DFT results

- triclinic C26H24CuN6O6 (No. 2): r²SCAN+rVV10 nearest neighbours (N–H) 1.03 Å, nearest neighbours (H–C) 1.08 Å, nearest neighbours (C–O) 1.23 Å, nearest neighbours (N–C) 1.33 Å, nearest neighbours (C–C) 1.37 Å, nearest neighbours (N–Cu) 1.96 Å
- tetragonal BaMnP (No. 129): r²SCAN+rVV10 volume 27.4 Å³ per atom
- triclinic Pd(O2)F2 (No. 2): r²SCAN+rVV10 electron mass within layers 2.4 m_e, electron density of states mass 4.1 m_e, effective density of conduction states at 300 K 2.1e+20 per cm³, distance to the next conduction band 0.34 eV, hole mass 5.3 m_e, hole mass within layers 4.2 m_e
- orthorhombic Cu(H2PO2)2 (copper(II) hypophosphite) (No. 61): r²SCAN+rVV10 mean electron mass 18.00 electron masses
- monoclinic CsHTe (No. 11): SG4 (remark: without LO-TO splitting) top optical phonon 2025 cm⁻¹
- cubic Pd3Sn(100)/tetragonal Na3PaF8(001): r²SCAN+rVV10 (remark: this method failed a lab check: work of separation) work of separation 0.457 J/m²
- NiAuPb2 (P-3m1), -3.6% biaxial strain in the (10-10) plane: r²SCAN (remark: without LO-TO splitting) top optical phonon 234 cm⁻¹
- monoclinic In3Al2Ga2SbAs6 (No. 8): r²SCAN mean electron mass 0.05 electron masses
- NdAgSeTe (R-3m): MACE-MPA-0+D3(BJ) (machine-learned potential) energy of formation -1.09 eV per atom
- Ca4Pd2Zn3 (C2/m): r²SCAN states at the Fermi level per eV per atom of its element (Ca 3d) 0.54, states at the Fermi level per eV per atom of its element (Pd 4d) 0.11, states at the Fermi level per eV per atom of its element (Zn 3d) 0.006
- cubic Hf3VC4 (No. 221): GGA-PBEsol bulk modulus 259 GPa
- rhombohedral Y3AlO6 (No. 148), free holes: r²SCAN + spin-orbit coupling Seebeck coefficient at 900 K (doping 1e+18 per cm³) 816 μV/K, Seebeck coefficient at 900 K (doping 1e+19 per cm³) 618 μV/K, Seebeck coefficient at 900 K (doping 1e+20 per cm³) 420 μV/K, Seebeck coefficient at 900 K (doping 1e+21 per cm³) 224 μV/K
- tetragonal Ru3Co3Pt2Ni2 (No. 99): MACE-MPA-0 (machine-learned potential) bulk modulus 238 GPa
- BaNbF6 (P-1): r²SCAN mean electron mass 15.00 electron masses
- tetragonal Mg2ZnAl9 (No. 123): r²SCAN colour CIELAB (L*) 95, colour CIELAB (a*) -1, colour CIELAB (b*) -1, colour CIELAB (C*) 2
- tetragonal Sc2RhPt (No. 123): r²SCAN states at Fermi level with spin-orbit coupling 0.48 per eV per atom, cohesive energy with spin-orbit coupling 5.77 eV/atom
- triclinic CuU2Si2O10(OH)2·6H2O (No. 2): r²SCAN electron density of states mass 11 m_e, effective density of conduction states at 300 K 9.2e+20 per cm³, distance to the next conduction band of its spin 0.20 eV, distance to the conduction bottom of the other spin 0.23 eV, hole density of states mass 15 m_e, effective density of valence states at 300 K 1.5e+21 per cm³
- monoclinic RbLiCrTe3 (No. 11): r²SCAN+rVV10 energy of formation -0.78 eV per atom
- Y2TeSe2 (Immm), (011) surface: r²SCAN+rVV10 surface energy 0.47 J/m²
- RhSbAs (P21/c), holes: r²SCAN + spin-orbit coupling (remark: The undoped crystal's own electrons and holes change the coefficient by 10 μV/K or more up to 10¹⁹ per cm³ at 600 K and up to 10²⁰ at 900 K, and the second set's often at heavier doping and lower temperature too. Those values hang on the gap, and on giving electrons and holes the same relaxation time. r2SCAN usually makes a gap too narrow. HSE06 gives these bands a gap of 0.59 eV) Seebeck coefficient at 600 K (doping 1e+18 per cm³) 152 μV/K, Seebeck coefficient at 600 K (doping 1e+19 per cm³) 412 μV/K, Seebeck coefficient at 600 K (doping 1e+20 per cm³) 270 μV/K, Seebeck coefficient at 600 K (doping 1e+21 per cm³) 104 μV/K
- trigonal CuMn2O6 (No. 162): HSE calculated least direct gap 1.34 eV
- cubic LaTa4O12 (No. 229), Sb_{Ta}, 1 of 8 replaced: vdW-DF-C09 density of states within about 0.4 eV of the Fermi level 0.361 states/eV per atom
- triclinic C2H14F4N2O2V (No. 2): r²SCAN+U+rVV10 volume 7.7 Å³ per atom [experiment: volume 8.27 Å³/atom (125 K, diffraction)]
- tetragonal Ag5ZnGa (No. 123): r²SCAN mean Bader basin volume (Ag) 18.8 Å³, mean Bader basin volume (Zn) 13.4 Å³, mean Bader basin volume (Ga) 15.9 Å³